Simulation summary

compound & symmetry & case & measured & functional & remark & result \\
\hline
Ti9C2O4 & No. 165 & - & - & DFT-r2SCAN & - & enthalpy of formation -1.81 eV atom⁻¹ \\
CuGaTe2 (110)/CdSnP2 (110) & - & - & - & r²SCAN+rVV10 & not checked against measurements & valence band lineup (CuGaTe2 measured from CdSnP2) 0.70 eV; conduction band lineup (CuGaTe2 measured from CdSnP2) 0.47 eV \\
ZnCO3 & No. 62 & absolute temperature 600 K & - & DFT-r2SCAN & - & size of cubic forces relative to harmonic forces in per cent for classical thermal motion 18; percentage of the inverse lifetime of heat-carrying phonons due to four-phonon collisions 16; off-diagonal contribution to lattice thermal conductivity in percent 32 \\
In6AgZnAu4Y4Sr2 & No. 44 & - & - & HISS & - & D(E) averaged from about 0.4 eV below to about 0.4 eV above E_F 0.291 states/eV per atom \\
Sc2Ni9Ga & P4/mmm & -2.4% biaxial strain in the (001) plane & - & HSEsol & doubtful: the cells may be in different spin or electronic states, so their differences needn't come from the stated change & D(E) averaged from about 0.4 eV below to about 0.4 eV above E_F 0.293 states/eV per atom; spin polarization P close to the Fermi level -51.69 %; largest single-site spin moment (m_max) 0.535 Bohr magnetons; strain energy 18.53 meV/atom; mean biaxial stress (tension positive) -5.922 GPa \\
IrTi3 & No. 63 & - & IrTi3 (Pm-3n): electron–phonon coupling constant 0.65 (polycrystal, by McMillan's formula, inverted McMillan formula from Tc and the Debye temperature) & DFT-PBEsol & - & minimum optical phonon frequency ω_min at the Γ point (imaginary modes negative) 118.1 1/cm; electron-phonon coupling constant λ 0.474; mean free path l_e of conduction electrons at 300 K 4.440 nm \\
InGa2AlAs4 & Pm & -0.75% uniaxial strain along [100] & - & DFT-r2SCAN & - & length of lattice vector a 7.019 Å; b-axis length 4.099 Å; unit cell dimension c 7.079 Å; density 5.011 g/cm³; mean nearest-neighbour (NN) spacing 2.470 Å; shortest Ga–neighbor distance in the first coordination shell 2.437 Å \\
Mn3CoLi4O8 & No. 12 & - & - & r²SCAN+U & - & enthalpy of formation -2.03 eV atom⁻¹ \\
CuTl2F6 & No. 119 & - & - & DFT-HSE06 & - & magnetic moment 0.00 μB/atom \\
CuGeO3 & C2/m & - & - & r²SCAN+U+rVV10 & - & Ge–O nearest-neighbor distance 1.76 Å; Cu–O nearest-neighbor distance 1.95 Å \\
AlMn4Mo & No. 216 & - & - & DFT-r2SCAN & - & density of states at the Fermi level 0.63 per eV per atom \\
Zn2Rh3Y & No. 191 & - & - & DFT-r2SCAN & - & reflectivity (450 nm) 55 %; reflectivity (550 nm) 62 %; reflectivity (633 nm) 67 %; reflectivity (650 nm) 68 % \\
Ga2Be11Pd13 & No. 65 & - & - & DFT-r2SCAN & - & theoretical E_g 0.00 eV \\
CaF2-type UN2 & - & - & - & DFT-r2SCAN & - & static relative permittivity 65.5 \\
BeCd3Se4 & I-42m & - & - & PET-OMAD-S (machine-learned potential) & - & volume 24.7 Å^3/atom \\
Rb3La2NpS6 & C2/m & - & - & r²SCAN+rVV10 shifted to the HSE06 gap & - & theoretical offset of the absorption onset above the band gap 0.07 eV; optical absorption edge at 10 μm⁻¹ (direct transitions only) 2.68 eV; direct absorption coefficient at 589 nm 0.00 per μm; photovoltaic efficiency limit of a 0.5 μm film from direct optical transitions 18.2 % \\